At the r²SCAN level, Ta3W in Immm shows an absorption of a small sphere in water (400 to 700 nm) of 14 μm²/μm³ and an absorption of a small sphere in water (700 to 1350 nm) of 5.2 μm²/μm³.

According to r2SCAN+rVV10, Pnma NiSi(111) on C2/m As2Te3(001) has a shortest distance across of 2.28 Å and an interface dipole of 0.11 eV.

According to r²SCAN, Sc3AlO6 in R-3 has a volume of 11.0 Å³/atom.

According to r²SCAN, Sc6GaS5 in C2/m, monoclinic has an interband ε2 (0.5 eV) of 25, an interband ε2 (0.75 eV) of 8.9, an interband ε2 (1 eV) of 6.3, an interband ε2 (1.25 eV) of 7.9, an interband ε2 (1.5 eV) of 12 and an interband ε2 (2 eV) of 12.

At the G0W0@HSE06 level, BaHgS2 in Pmc21 (on the r2SCAN+rVV10 structure) shows a calculated least direct gap of 2.48 eV.

At the r²SCAN level, Pd2AuCu3 in P4/mmm shows a lowest optical phonon at the zone centre (negative if imaginary) of 87.04 cm⁻¹.

At the r2SCAN+rVV10 level, Cs2Li2UTe4 in C2/m, monoclinic shows an energy above hull of 0.0 meV/atom, a cohesive energy of 3.57 eV/atom, a density of 5.36 g/cm³ and a formation energy with spin-orbit coupling of -1.256 eV/atom.

At the r2SCAN+D3(BJ) level, 1T-platinum(IV) sulfide (strained +3.38% in shear between [1-100] and [0001]) shows an energy relative to the unstrained cell of 1.618 meV/atom and a shear stress of 0.796 GPa.

At the r²SCAN level, RuRh2Ga3 in P4/mmm, tetragonal shows a phonon energy below which half of the resistivity at 77 K lies of 13 meV.

At the HSE06 level, Cs2ZnSi in Cmcm, orthorhombic (-1% (001) biaxial strain) shows a mean electron effective mass of 0.48 m_e.

When Bi2Ga4O9 (Pbam) is measured, the volume is 11.52 Å³/atom (293 K, diffraction). At the r2SCANh level, Bi2Ga4O9 in Pbam, orthorhombic shows a volume of 12.9 Å³/atom.

At the r²SCAN level, ZrNbMo2 in P4/mmm, tetragonal shows a reflectance (450 nm) of 53 %, a reflectance (550 nm) of 53 %, a reflectance (633 nm) of 56 % and a reflectance (650 nm) of 57 %.

According to rev-vdW-DF2, SbTe5 in P2/m, monoclinic has a density of 6.57 g/cm³, an energy above competing phases of 42 meV/atom and a states at Fermi level of 0.51 per eV per atom.

At the r²SCAN level, La2CoPd3As4 in P-4m2, tetragonal shows a states at the Fermi level of 0.26 per eV per atom.

According to r²SCAN, Pt13Ag3 in Amm2, orthorhombic has a plasma frequency of 4.43 eV, a rms Fermi velocity of 3.01 ×10⁵ m/s, a resistivity times mean free path of 9.00 ×10⁻¹⁶ Ω m², a lowest plasma frequency of 4.28 eV, a highest plasma frequency of 4.52 eV and a resistivity times mean free path along best axis of 8.48 ×10⁻¹⁶ Ω m².

According to HSE06, BiCmTe3 in R3m, rhombohedral has a calculated band gap of 1.34 eV.

At the r²SCAN level, Y4Ni2Ru in C2/m, monoclinic shows a states at the Fermi level of 0.69 per eV per atom.

At the r²SCAN level, CuAu2Zn in P4/mmm, tetragonal shows an absorption of a small sphere in water (400 to 700 nm) of 25 μm²/μm³ and an absorption of a small sphere in water (700 to 1350 nm) of 1.2 μm²/μm³.

At the HSE06 + spin-orbit coupling level, free holes in α-tellurium(IV) oxide in P4_12_12, tetragonal shows a highest power factor over relaxation time (300 K) of 22 ×10¹⁰ W/(m K² s), a highest power factor over relaxation time (600 K) of 41 ×10¹⁰ W/(m K² s) and a highest power factor over relaxation time (900 K) of 52 ×10¹⁰ W/(m K² s).

At the r²SCAN level, YScWO6 in P-31c, trigonal shows an energy above hull of 33 meV/atom, a cohesive energy of 6.92 eV/atom, a density of 5.99 g/cm³ and a formation energy with spin-orbit coupling of -3.226 eV/atom.

At the r²SCAN level, Sc2MgAu2Zn2Al in P-4m2, tetragonal shows a permittivity at 633 nm (ε1) of -5.0 and a permittivity at 633 nm (ε2) of 14.

According to r2SCAN+rVV10, LaPb3(110)/SrTiO3(110) (remark: this method failed a lab check: work of separation) has a work of separation of 1.27 J/m².

At the r2SCANh level, MgCdO2 in R-3m shows a net magnetic moment of 0.00 μB/atom.

At the r2SCAN+rVV10 level, C5FeS5 in C2/c, monoclinic shows a hole mass (harmonic mean over directions) of 2.005 m_e.